Crystal	Space group	System	Method	Result	measured
CoO4Re	Immm	-	r²SCAN+U+rVV10	largest atomic magnetic moment 2.53 μB; μ_0M_s 0.00 T; E(lowest non-FM order) − E(FM) -34 meV per magnetic atom	-
C2Ca	I4/mmm	(100) in-plane biaxial strain of +0.8%	r2SCAN meta-GGA	cell volume per atom 16.2 Å^3/atom	unstrained C2Ca (P-1): volume 16.32 Å³/atom (diffraction)